Within r2SCAN+U, FeMgO4Rh in P4_122 is found to have an energy offset ΔE to the next same-spin valence band of 0.00 eV. Mg2Sc2Pd in I4/mmm was studied in DFT (r2SCAN), where its calculated Eg equals 0.00 eV. Within hybrid DFT (HSE06), AgC2O6Y in C2/c is found to have a calculated Eg of 4.95 eV. Within hybrid DFT (HSE06), Ga2TeSe in Ima2 (+3% biaxial strain in the (001) plane, other dimensions held) is found to have a calculated Eg of 0.72 eV. In experiments on GaTe0.5Se0.5 (alloy, monoclinic, C2/m), the band gap is 1.8 eV (nanostructure, photoluminescence). Within HSE06 + SOC, electrons in the conduction band of t-zirconium(IV) oxide is found to have a 900 K Seebeck coefficient when doped to 1e+18 carriers per cubic centimeter of -654 μV/K, a 900 K Seebeck coefficient when doped to 1e+19 carriers per cubic centimeter of -457 μV/K, a 900 K Seebeck coefficient when doped to 1e+20 carriers per cubic centimeter of -268 μV/K and a 900 K Seebeck coefficient when doped to 1e+21 carriers per cubic centimeter of -145 μV/K. AlAuHf in P-62m was studied in DFT (r2SCAN), where its elastic constant C11 equals 239 GPa, its elastic constant C12 equals 91.8 GPa, its elastic constant C13 equals 122 GPa, its elastic constant C33 equals 229 GPa and its elastic constant C44 equals 99.2 GPa. Cd2S2Se3Zn3 in Imm2 (+1% (001) biaxial strain) was studied in DFT-PBEsol, where its softest optical mode frequency at q = 0 (negative if unstable) equals 35.49 cm⁻¹. Mg6RhSn2 in P-62m was studied in DFT (r2SCAN), where its shortest Mg–Rh distance equals 2.64 Å and its shortest Mg–Sn distance equals 3.05 Å. Within DFT (r2SCAN), orthorhombic dibarium pyrophosphate is found to have a mean Ba on-site force constant of 102 N/m, a mean P on-site force constant of 1020 N/m and a mean O on-site force constant of 335 N/m. Within r2SCAN with HSE06 band edges, Se on Cl's site in Na2Ca3B5O8(SO4)2(OH)2Cl in C2/c is found to have a number of unpaired spins in charge state +3 of 0.00, a number of unpaired spins in charge state +2 of 1, a number of unpaired spins in charge state +1 of 0.00, a number of unpaired spins in charge state 0 of 1 and a number of unpaired spins in charge state -1 of 0.00. Within r2SCAN+rVV10 with HSE06 band edges, a CaSe(100)/Cu2O(110) stack is found to have a band offset VBM(CaSe) − VBM(Cu2O) of -0.26 eV and a band offset CBM(CaSe) − CBM(Cu2O) of 0.64 eV. BiPd2Y in Pmmn was studied in DFT (r2SCAN), where its ratio of absorption cross-section to particle volume for a small sphere suspended in water at wavelengths of 400 to 700 nm equals 17 μm²/μm³ and its ratio of absorption cross-section to particle volume for a small sphere suspended in water at wavelengths of 700 to 1350 nm equals 4.2 μm²/μm³. B8C4Nb2TiV9 in Cmmm was studied in DFT (r2SCAN), where its average volume per atom equals 9.6 Å³/atom. ilmenite cadmium metatitanate (evaluated at temperature T = 600 K) was studied in DFT (r2SCAN), where its phonon thermal conductivity in the a direction inside one 100 nm grain equals 2.7 W/(m·K), its lattice thermal conductivity κL of an individual 100 nm crystallite along the b axis equals 2.7 W/(m·K) and its κL ∥ c (within one 100 nm grain) equals 2.2 W/(m·K). Cl2Li in P-1 was studied in r2SCAN+rVV10, where its conduction-band density-of-states effective mass equals 4.4 m_e, its effective density of states in the conduction band at room temperature equals 2.3e+20 cm^-3, its spacing of the two lowest CBs equals 4.71 eV, its hole eff. mass equals 2.0 m_e, its valence band DOS mass equals 5.1 m_e and its effective density of states for holes at room temperature equals 2.9e+20 cm^-3. Within DFT (r2SCAN), caesium cadmium nitrite in R3 is found to have a shortest N–O distance of 1.24 Å, a shortest Cd–O distance of 2.44 Å and a shortest Cs–O distance of 3.14 Å.